Calculated properties

r²SCAN run on ScIr6Ga5 in Cmmm, No. 65 finished: Ga 4p PDOS per atom integrated over occupied states = 2.2, barycentre of the filled part of the Ga 4p band referenced to the Fermi energy = -5.47 eV
r²SCAN run on Sc3ZrIn4 in Pmma, No. 51 finished: average Bader charge of Sc = 1.25 e, average Bader charge of Zr = 0.78 e, average Bader charge of In = -1.13 e
r²SCAN run on Fe2IrGa in F-43m, No. 216 finished: density = 12 g cm⁻³
r²SCAN run on NdAuSn in P6_3mc, No. 186 finished: Nd 5d PDOS per atom integrated over occupied states = 2.2, barycentre of the filled part of the Nd 5d band referenced to the Fermi energy = -2.94 eV, Au 5d PDOS per atom integrated over occupied states = 9.6, barycentre of the filled part of the Au 5d band referenced to the Fermi energy = -5.37 eV, Sn 5s PDOS per atom integrated over occupied states = 1.4, barycentre of the filled part of the Sn 5s band referenced to the Fermi energy = -8.06 eV
r²SCAN+U+rVV10 shifted to the HSE06 gap run on KHg2MnBr8 in P-1, No. 2 finished: refractive index extrapolated to infinite wavelength = 2.19, high-frequency dielectric constant ε_∞ = 4.81, n at 589 nm = 2.13, Δn (long-wavelength limit) = 0.316, refractive-index anisotropy at 589 nm = 0.627, direct absorption onset at α = 1 μm⁻¹ = 1.41 eV
rev-vdW-DF2 run on In2HfS3 in P2_1/m, No. 11 finished: calculated E_gap = 0.09 eV
r²SCAN+rVV10 run on Cs3Sn2Br7 in I4/mmm, No. 139 finished: elastic modulus c11 = 46.2 GPa, elastic modulus c12 = 4.8 GPa, elastic modulus c13 = 7.7 GPa, elastic modulus c33 = 36.5 GPa, elastic modulus c44 = 3.2 GPa, elastic modulus c66 = 4.4 GPa
r²SCAN run on Na2YSbTe4 in P2/m, No. 10 finished: calculated minimum direct band gap = 1.472 eV
HSE run on CsRbPtTe2 in Imm2, No. 44 finished: calculated minimum vertical gap between the valence and conduction bands = 2.35 eV, calculated band gap with SOC = 1.64 eV, calculated direct band gap with SOC = 2.19 eV
r²SCAN with spin–orbit coupling run on Cd2TeSe in P-4m2, No. 115, positive charge carriers (holes) (remark: The undoped crystal's own electrons and holes change the coefficient by 10 μV/K or more up to 10¹⁸ per cm³ at 900 K, and the second set's often at heavier doping and lower temperature too. Those values hang on the gap, and on giving electrons and holes the same relaxation time. r2SCAN usually makes a gap too narrow. HSE06 gives these bands a gap of 1.11 eV) finished: S at carrier concentration 1e+18 cm⁻³ and T = 900 K = 468 μV K⁻¹, S at carrier concentration 1e+19 cm⁻³ and T = 900 K = 445 μV K⁻¹, S at carrier concentration 1e+20 cm⁻³ and T = 900 K = 259 μV K⁻¹, S at carrier concentration 1e+21 cm⁻³ and T = 900 K = 115 μV K⁻¹
r²SCAN run on BaTiOF4 in Pbcm, No. 57, fluorine 1s core state, reference: LiF, in space group 225 finished: ΔBE = 0.16 eV, initial-state component of the XPS chemical shift = 1.51 eV, final-state contribution to the CLS = -1.35 eV
r²SCAN+rVV10 run on RbGeCl5 in Imm2, No. 44 finished: effective mass of electrons = 1.20 m_e
HSE run on WMoO6 in R3m, No. 160, -1.5% biaxial strain in the (0001) plane finished: lattice parameter a = 5.308 Å, length of lattice vector c = 13.54 Å, density = 5.667 g cm⁻³, mean nearest-neighbour distance = 1.761 Å, shortest Mo–neighbor distance in the first coordination shell = 1.751 Å, longest Mo–X distance (X = first-shell neighbor) = 1.751 Å
r²SCAN+rVV10 run on CsSr2Br5 in Immm, No. 71 finished: elastic modulus c11 = 32.0 GPa, elastic modulus c12 = 15.3 GPa, elastic modulus c13 = 11.8 GPa, elastic modulus c22 = 49.6 GPa, elastic modulus c23 = 13.2 GPa, elastic modulus c33 = 39.9 GPa
r²SCAN run on Ga in R-3m, No. 166, at 3 GPa (remark: without LO-TO splitting) finished: highest optical phonon frequency at Γ = 305 cm^-1; vs experiment: Ga (Cmce) at ambient pressure: highest zone-centre phonon 246 cm⁻¹ (Raman scattering)
r²SCAN+rVV10 run on B1 KF (100) grown on orthorhombic antiperovskite Ba3GeO (010) finished: interfacial work of separation = 0.432 J m⁻², closest atomic contact across the interface = 2.60 Å, interface dipole = -1.06 eV
r²SCAN+rVV10 run on Mo2Se3S in P-6m2, No. 187, at 300 K finished: lattice thermal conductivity (k_L) = 41 W/m-K, isotopically pure lattice thermal conductivity = 46 W/m-K, lattice thermal conductivity including grain-boundary scattering (100 nm grains) = 17 W/m-K, phononic thermal diffusivity = 22 mm²/s, volumetric heat capacity at constant volume = 1.86 MJ/(m³ K), anharmonic phonon linewidth as a percentage of phonon frequency (weighted by heat capacity) = 0.27
HSE06 with spin–orbit coupling run on ScSbTe3 in Pnma, No. 62 finished: electrical conductivity per relaxation time σ/τ of the undoped material at 600 K = 0.00069 ×10¹⁸ per Ω m s, electrical conductivity per relaxation time σ/τ of the undoped material at 900 K = 0.024 ×10¹⁸ per Ω m s
HSE run on IrMn in P4/mmm, No. 123, +1.5% biaxial strain in the (001) plane finished: electronic DOS in a window of about ±0.4 eV centered on the Fermi energy = 0.747 states/eV per atom, DOS spin polarization near E_F = -8.21 %, highest spin magnetic moment among all atomic sites = 3.957 μB
r²SCAN run on RbBeCl3 in Cmc21, (010) surface, 13.7 Å film finished: calculated minimum direct band gap = 6.042 eV
r²SCAN+rVV10 run on TaNi2Te2 (2L) (remark: this method failed a lab check: work of separation) finished: work of adhesion = 0.363 J m⁻²
PBE0 run on wurtzite AlN in P63mc, -2.25% biaxial strain in the (11-20) plane, other dimensions held finished: calculated minimum direct band gap = 6.710 eV; vs experiment: unstrained AlN (wurtzite, P63mc): band gap 6.28 eV (300 K)
r²SCAN+rVV10 run on C18H22Br4Hg2S2 in P-1, No. 2 finished: elastic modulus c44 = 4.2 GPa, elastic modulus c55 = 6.7 GPa, elastic modulus c66 = 6.2 GPa, elastic modulus c14 = 3.6 GPa, elastic modulus c15 = 2.6 GPa, elastic modulus c16 = -1.7 GPa
r²SCAN run on CaIr2P2 in P3_221, No. 154, (10-11) facet, terminated by a half layer of Ir over P finished: Ir surface-atom displacement along the outward normal, referenced to the slab center = -1.02 Å